| formula | symmetry | system | functional | remark | highest zone-center phonon frequency [cm-1] | expt. |
|---|---|---|---|---|---|---|
| altaite (PbTe) | - | - | LDA | without LO-TO splitting | 53 | highest zone-centre phonon = 18 cm⁻¹ (rock salt, 5 K, optical spectroscopy) |
| CdNi6Mn | P4/mmm | - | SevenNet-l3i5 (machine-learned potential) | without LO-TO splitting | 256 | - |
| RbIBr2 | R-3m | at the lattice parameters of KIBr2 | GGA-PBEsol | without LO-TO splitting | 172 | - |
| ε-InSe | - | - | r2SCAN+D3(BJ) | without LO-TO splitting | 229 | highest zone-centre phonon = 226 cm⁻¹ (Raman scattering) |
| C28H14I2N4 | P-1 | - | PET-MAD-S 1.6+D3(BJ) (machine-learned potential) | doubtful: it relaxed to a cell whose proportions differ from the given one's by over 8%; without LO-TO splitting | 3196 | - |
| AgPtTi | I4mm | - | HSE | without LO-TO splitting | 245 | - |
| AuAgN4Te2 | P-1 | - | r2SCAN+D3(BJ) | without LO-TO splitting | 2399 | - |
| Y2WO6 | P212121 | - | r²SCAN | without LO-TO splitting | 843 | - |
| Al2Ga3N2P3 | R3m | - | GGA-PBEsol | doubtful: differences from other cells or methods may come from unequal k-meshes, smearings or other settings; without LO-TO splitting | 677 | - |
| SnMnTeO6 | P-31c | - | r2SCAN+U | without LO-TO splitting | 693 | - |
| BaSr3Zn2 | P4mm | +1% uniaxial strain along [001] | GGA-PBEsol | without LO-TO splitting | 114 | - |
| GaInZn2O5 | P63/mmc | - | r²SCAN | without LO-TO splitting | 636 | - |
| Pr3Si2O8Cl | C2/c | - | r²SCAN | without LO-TO splitting | 1026 | - |
| In2Zn2MgSe6 | P1 | (100) plane strained biaxially by +2% | GGA-PBEsol | without LO-TO splitting | 305 | - |
| TaRb2FrO4 | I-42m | (001) plane strained biaxially by -2% | r2SCAN+D3(BJ)-ATM | without LO-TO splitting | 839 | - |
| ZnCuHf4 | P4/mmm | - | r²SCAN | without LO-TO splitting | 173 | - |
| Lu13Gd3O24 | C2 | - | r²SCAN | without LO-TO splitting | 609 | - |
| BiRh3Mn2 | P-3m1 | - | PET-OMat-S (machine-learned potential) | without LO-TO splitting | 204 | - |
| UO2(H2PO2)2·H2O | P21/c | - | r2SCAN+rVV10 | without LO-TO splitting | 3565 | - |
| GaIn4P2Sb3 | R3m | (0001) plane strained biaxially by +1.6% | PET-OMat-S (machine-learned potential) | without LO-TO splitting | 289 | - |
| Al4NiZnO8 | R3m | - | r2SCAN+U | without LO-TO splitting | 782 | - |
| Sr4Te3 | R-3m | +2% uniaxial strain along [11-20], other dimensions held | PET-MAD-S 1.6 (machine-learned potential) | without LO-TO splitting | 159 | - |
| AlSr3As3 | Cmce | - | r2SCAN+rVV10 | without LO-TO splitting | 354 | - |
| Au2Nb | P6/mmm | - | PBEsol+SOC | without LO-TO splitting | 179 | - |
| Rh3Cu | P4/mmm | - | GGA-PBEsol | without LO-TO splitting | 261 | - |
| ZnTi2 | P-62m | - | HSEsol | doubtful: the cell's symmetry or starting geometry may have kept it from a lower structure; without LO-TO splitting | 349 | - |
| AgSnS2O8 | R-3 | - | r²SCAN | has imaginary modes; without LO-TO splitting | 1247 | - |
| IrO2F | Cc | - | r²SCAN | without LO-TO splitting | 762 | - |
| HgCoC4N4Se3S | P1 | at the lattice parameters of CdHgC4N4Se3S | r²SCAN | without LO-TO splitting | 2176 | - |
| CsGeBiCl6 | P312 | - | PET-OMAD-S (machine-learned potential) | without LO-TO splitting | 239 | - |
| Ti2SSeTe2 | Pm | - | rVV10 | without LO-TO splitting | 321 | - |
| CaZn2Si2 | I4/mmm | - | PET-MAD-S 1.6 (machine-learned potential) | without LO-TO splitting | 445 | - |